Calculated properties

When mullite-type YbMn2O5 is calculated with r²SCAN+U, the nearest neighbours (Mn–O) is 1.86 Å and the nearest neighbours (Yb–O) is 2.30 Å. We ran DFT-PBEsol on IrGa [R-3m] and found that its volume is 14 Å³ per atom. As measured, IrGa (Pm-3m) has a volume of 13.55 Å³/atom (diffraction). We ran DFT (r2SCAN) on Fe8Ga [I4/mmm] and found that its volume is 12 Å³ per atom. When LiGdP4O12 [C2/c] is calculated with DFT (r2SCAN), the shear modulus is 36.9 GPa, the Young's modulus is 91.8 GPa, the Poisson ratio is 0.24, the density is 3.55 g/cm³, the hydrostatic bulk modulus is 58.2 GPa and the universal anisotropy index is 0.57. We ran r²SCAN+rVV10 with HSE06 band edges on the hexagonal BeO (10-10)/rhombohedral RbHoS2 (0001) heterojunction, fit 2 (remark: 4f levels left out) and found that its valence offset (film less substrate) is -6.13 eV and its conduction offset (film less substrate) is 0.305 eV. When MgCd3S4 [P3m1] is calculated with DFT (r2SCAN), the volume is 25 Å³ per atom. When Ti5Zn2C3 [R-3m] is calculated with DFT (r2SCAN), the plasma frequency is 3.77 eV, the rms Fermi velocity is 4.27 ×10⁵ m/s, the resistivity times mean free path is 15.5 ×10⁻¹⁶ Ω m², the lowest plasma frequency is 1.50 eV, the highest plasma frequency is 4.50 eV and the resistivity times mean free path along best axis is 11.1 ×10⁻¹⁶ Ω m². When VSb(PO4)2 [P2_1/m] is calculated with hybrid DFT (HSE06), the computed band gap is 3.2 eV. We ran DFT (r2SCAN) on Hf6Fe2N [P2_1/c] and found that its nearest neighbours (Hf–N) is 2.21 Å and its nearest neighbours (Hf–Fe) is 2.48 Å. We ran DFT (LDA) on SrBi2O4 [R-3m] and found that its lowest optical phonon at the zone centre (negative if imaginary) is 44.30 cm⁻¹. When TaNb3Ru2 [Cmmm] is calculated with DFT (r2SCAN), the quadrupole coupling size (Ru) is 49.2 MHz and the highest NQR line (Ru) is 14.7 MHz. We ran r²SCAN+U on a random alloy of SrMo0.75Co0.25O3 [P4/mmm] (remark: The cell didn't keep the structure that is given, since the atoms of one kind of site moved 0.19 Å together, so its values are those of a distorted form; One of its two starts of the spins gave no result, and may have been far lower, so its energies are only upper limits) and found that its mean lengths of the given structures bonds (Mo–O) is 1.99 Å and its mean lengths of the given structures bonds (Co–O) is 2.08 Å.